KCl (potassium chloride) by GGA-PBEsol → lattice parameter along the a axis 6.224 Å, ρ 2.054 g/cm^3, mean NN distance 3.112 Å, mean Cl–neighbor distance (6 nearest neighbors) 3.112 Å [measured: a = 6.293 Å (sylvite, rock salt, 298 K, X-ray diffraction), density = 2 g/cm³ (sylvite, specific gravity, rounded)]
monoclinic Ca₂PCl (#15) by HSE → theoretical smallest direct gap 2.19 eV
ScBCO, atomically thin sheet, lattice fixed to that of InBCO by GGA-PBEsol → reciprocal of the direction-averaged inverse hole effective mass 0.395 m₀
wurtzite cadmium sulfide (#186) by a fit to the RPA's screening (on r²SCAN's bands) → screening parameter 1.23 Å⁻¹
tetragonal cesium azide (#140), compare: mixture by BEEF-vdW → DFT formation energy E_form (BEEF-vdW) -0.158 eV/atom, BEEF-vdW ensemble standard deviation of the formation energy 0.094 eV/atom, spread in the energy relative to the mixture of competing phases 49 meV atom⁻¹, proportion of ensemble members predicting it to be more stable than the competing-phase mixture 36 % [measured: formation enthalpy = -0.02569 eV/atom (thermochemical measurement)]
hexagonal MgZnO₂ (#187), -1% (0001) biaxial strain by rigid-ion Morse (force field) → V/N 11 A^3/atom
B2 ScZn by GGA-PBEsol → Poisson's ratio (Voigt–Reuss–Hill average) 0.261, longitudinal wave velocity of the polycrystalline aggregate 5.372 km s⁻¹, transverse acoustic velocity vT in polycrystalline form 3.054 km s⁻¹, θD from elastic constants 385.6 K
trigonal CoAgAl₃ (#156) by r²SCAN → mean density of states in a window of roughly ±0.2 eV centred on EF 0.246 states/eV per atom, modulus of rigidity (Hill average) 77.03 GPa, polycrystalline Young's modulus (Hill) 191.9 GPa, elastic constant C11 224.4 GPa, elastic constant C12 80.66 GPa, elastic constant C13 67.62 GPa
tetragonal Sc₂SN (#123) by GGA-PBEsol → V/N 14 A^3/atom
orthorhombic OsSeS (#29) by r²SCAN → ρ 10.20 g/cm^3, ΔE vs. competing phases 20 meV atom⁻¹, cohesive energy 4.90 eV/atom, DOS at EF 0.01 per eV per atom
tetragonal BaNi₂P₂ (#139) by r²SCAN → ρ 5.72 g/cm^3, ΔE vs. competing phases -6 meV atom⁻¹, cohesive energy 4.51 eV/atom, DOS at EF 0.661 per eV per atom
orthorhombic Zr₂HIBr₅ (#38) by r²SCAN → ratio of the largest to the intermediate plasma frequency (r2SCAN) 10.7
Cs2NaNi3F12 (C2/m) by PBE+U → magnetic moment 0.1 Bohr magnetons per atom
tetragonal BaNi₂B₂C₂ (#139) by GGA-PBE → formation energy from the elements -0.1 eV/atom
monoclinic Al(OH)₂Br·2H₂O (#15) by r²SCAN+rVV10 → ρ 2.28 g/cm^3, ΔE vs. competing phases 3 meV atom⁻¹, cohesive energy 4.05 eV/atom
ScGa3Al2 (P-3m1) by r²SCAN → average interband ε2 from 800 to 2500 nm 79.8, mean absorption cross section per unit volume of a small sphere in water at wavelengths from 700 to 1350 nm 2.3 μm² per μm³, mean absorption cross section per unit volume of a small sphere in water at wavelengths from 400 to 700 nm 7.0 μm² per μm³
trigonal RbAu₃Te₂ (#164) by r²SCAN+rVV10 → V/N 32 A^3/atom
rhombohedral TlAgSb₂Te₄ (#166), temperature: 600 by PET-OMAD, anharmonic (SCPH), on a structure that the potential relaxed and DFT didn't → lowest static mode wavenumber in the superlattice at 600 K from SCPH using a machine-learned force field 16 cm^-1, static frequency of the softest cell-doubling mode at 600 K (SCPH, machine-learned potential) 16 cm^-1, lowest static optical phonon frequency at Γ (SCPH, ML potential, 600 K) 31 cm^-1, anharmonicity measure σ including zero-point motion at 600 K from SCPH with a machine-learned potential 0.49, volume at 600 K from SCPH with a machine-learned potential 30.73 A^3/atom, vibrational contribution to the free energy at 600 K by SCPH with a machine-learned force field (MLFF) -270.3 meV atom⁻¹
orthorhombic Ta₃Co₂PtSn₃ (#44) by r²SCAN → bulk modulus B0 178 GPa
niccolite (nickel arsenide) by GGA-PBEsol → mean density of states in a window of roughly ±0.2 eV centred on EF 0.562 states/eV per atom, modulus of rigidity (Hill average) 52.67 GPa, polycrystalline Young's modulus (Hill) 141.8 GPa, elastic constant C11 213.2 GPa, elastic constant C12 134.2 GPa, elastic constant C13 112.2 GPa
rutile TiO2 (P42/mnm) by GGA-PBEsol → average high-frequency dielectric constant 7.960, direction-averaged n(0) 2.821 [measured: electronic permittivity = 7 (rutile), refractive index = 2.62 (rutile, smaller of the two principal indices)]
Li2VO3 (P-1) by r²SCAN+U → ρ 3.65 g/cm^3, ΔE vs. competing phases 31 meV atom⁻¹
tetragonal GaB₂P₃O₁₂ (#82) by r²SCAN → ρ 3.00 g/cm^3, ΔE vs. competing phases 17 meV atom⁻¹, cohesive energy 5.71 eV/atom
tetragonal ZrNbCo₂Sn₂ (#115) by GGA-PBEsol → ρ 8.36 g/cm^3, DOS at EF 1.38 per eV per atom